We ran r2SCAN on LaCH (C2/m) and found that its mean Bader charge on lanthanum atoms is 1.74 e, its mean Bader charge on carbon atoms is -1.01 e and its mean Bader charge on hydrogen atoms is -0.74 e. When Ba3Lu4O9 (R32) is calculated with r2SCAN (remark: signs depend on the cell's orientation), the nonlinear optical coefficient d11 is -0.19 pm/V. When nitrogen on the oxygen site (N(O)) in Ba2SrWO6 (C2/m, #12) (site 8j at 0.04 0.27 0.32, in the growth that favours it most) is calculated with r2SCAN with HSE06 band edges, the charge-state +3 formation energy (EF at the VB maximum) is -2.64 eV, the charge-state +2 formation energy (EF at the VB maximum) is -1.92 eV, the charge-state +1 formation energy (EF at the VB maximum) is -0.11 eV, the charge-state 0 formation energy (EF at the VB maximum) is 2.13 eV and the charge-state -1 formation energy (EF at the VB maximum) is 3.93 eV. We ran PBEsol+DMFT at 600 K with a fixed double counting on Mn4CN (P-6m2, #187) (double counting: fixed, bands: pbesol, kelvin: 600) and found that its minimum of the magnetic-ion character at the VBM and at the CBM (DMFT, 0 if gapless or if the gap is set by a wide band) is 0.00 % and its DMFT average long-lived local moment per Mn atom is 2.49 μ_B. When Y6SnTe3S2 (C2/m, #12) is calculated with r2SCAN+rVV10, the absorptive part of the interband relative permittivity at 0.5 eV is 22, the absorptive part of the interband relative permittivity at 0.75 eV is 13, the absorptive part of the interband relative permittivity at 1 eV is 7.3, the absorptive part of the interband relative permittivity at 1.25 eV is 11, the absorptive part of the interband relative permittivity at 1.5 eV is 11 and the absorptive part of the interband relative permittivity at 2 eV is 8.0. We ran r2SCAN on a neutral Zn vacancy (next to 4 Se) in Mg2Zn2Se3Te (Cm) (32-atom cell) and found that its average displacement of first-nearest-neighbor atoms away from the defect site is 0.022 angstrom and its displacement d_max of the most displaced host atom is 0.180 angstrom. We ran r2SCAN+rVV10 on CsRb2YCl6 (P21/c) and found that its volume per atom is 34 A^3/atom. When electrons in Ba4OBr6 (P63mc) is calculated with r2SCAN with spin–orbit coupling, the Seebeck coefficient (1e+18 cm⁻³ doping, 600 K) is -704 μV/K, the Seebeck coefficient (1e+19 cm⁻³ doping, 600 K) is -506 μV/K, the Seebeck coefficient (1e+20 cm⁻³ doping, 600 K) is -311 μV/K and the Seebeck coefficient (1e+21 cm⁻³ doping, 600 K) is -126 μV/K. We ran PBEsol on wurtzite beryllia (P63mc, #186) (-1% biaxial strain in the (10-10) plane) and found that its lowest zone-centre optic mode frequency (negative when imaginary) is 323.2 cm^-1, its ⟨ε∞⟩ is 3.120 and its isotropically averaged refractive index n(λ → ∞) is 1.766. As measured, unstrained BeO (P63mc) has an electronic permittivity of 2.95 (square of refractive index). As measured, unstrained BeO (bromellite (wurtzite type), P63mc) has a refractive index of 1.719 (at 589 nm). When I41/a ZrGeO4(001) on Fm-3m Rb2TeCl6(100) is calculated with r2SCAN+rVV10 with HSE06 band edges, the valence-band edge of ZrGeO4 above that of Rb2TeCl6 is -1.51 eV and the conduction-band edge of ZrGeO4 above that of Rb2TeCl6 is 1.24 eV. We ran r2SCAN+rVV10 on Cs2PdPt2S4 (Fmmm, #69) and found that its occupation n_3p per S atom is 4.6 and its band center ε_3p − E_VBM of occupied S states is -3.65 eV. We ran r2SCAN on CaMg30ZnO32 (P4/mmm, #123) and found that its principal component of the electric field gradient at the calcium site is 0.059 ×10²¹ V/m², its electric field gradient asymmetry η at the calcium nucleus is 0.00, its Ca quadrupolar coupling magnitude is 0.058 MHz, its frequency of the uppermost Ca NQR line is 0.012 MHz, its principal component of the electric field gradient at the zinc site is 0.94 ×10²¹ V/m² and its electric field gradient asymmetry η at the zinc nucleus is 0.00. When ScZrGa4 (Imm2, #44) is calculated with PBEsol, the volume per atom is 17 A^3/atom. When TlMnIO6 (P312, #149) is calculated with r2SCAN, the ΘCW is -31 K. When I-42d CuGaS2(110) on F-43m InP(110) is calculated with r2SCAN+rVV10 with HSE06 band edges, the valence-band edge of CuGaS2 above that of InP is -0.211 eV and the conduction-band edge of CuGaS2 above that of InP is 0.591 eV. When CsMgSb (P4/nmm, #129) is calculated with LDA, the θD from elastic constants is 180.1 K. We ran r2SCAN+U and HSE06 on NiAsO3 (P1, #1) (remark: signs depend on the cell's orientation) and found that its piezo constant e11 is 0.12 C m⁻², its piezo constant e12 is 0.49 C m⁻², its piezo constant e13 is 0.22 C m⁻², its piezo constant e14 is 0.06 C m⁻², its piezo constant e15 is -0.15 C m⁻² and its piezo constant e16 is -0.15 C m⁻². When the (001) surface of Cs3AlAs2 (P21/c) (ending in Cs over Cs and As, from the bulk band edges) is calculated with r2SCAN+rVV10, the surface ionisation energy is 2.1 eV. We ran r2SCAN on Sr3Cu2Ga4 (C2/m, #12) and found that its occupation n_3d per Cu atom is 9.8, its band center ε_3d − EF of occupied Cu states is -2.94 eV, its occupation n_4s per Ga atom is 1.4, its band center ε_4s − EF of occupied Ga states is -6.15 eV, its occupation n_4p per Ga atom is 2.7 and its band center ε_4p − EF of occupied Ga states is -1.86 eV. We ran r2SCAN on MnPdZnGa (F-43m, #216) and found that its CIELAB lightness L* is 70, its redness (a*) is 11, its yellowness (b*) is 5 and its chroma (C*ab) is 12. When C2H4Cl2HgN4 (P21/c, #14) is calculated with r2SCAN+rVV10, the volume per atom is 13 A^3/atom. As measured, it has a volume of 14.27 Å³/atom (298 K, diffraction). We ran r2SCAN on TiMn2B2 (I4/mmm, #139) and found that its Mn quadrupolar coupling magnitude is 35.5 MHz, its frequency of the uppermost Mn NQR line is 10.7 MHz, its principal component of the electric field gradient at the boron site is -0.47 ×10²¹ V/m², its electric field gradient asymmetry η at the boron nucleus is 0.00, its B quadrupolar coupling magnitude is 0.462 MHz and its frequency of the uppermost B NQR line is 0.231 MHz. We ran PBEsol on BaAg2SiTeS2Se (P1, #1) (remark: doubtful) and found that its me* is 0.49 m_0. We ran HSE06 on RuAs4 (P21/c, #14) and found that its calculated minimum direct band gap is 0.96 eV and its calculated Eg (with SOC) is 0.73 eV.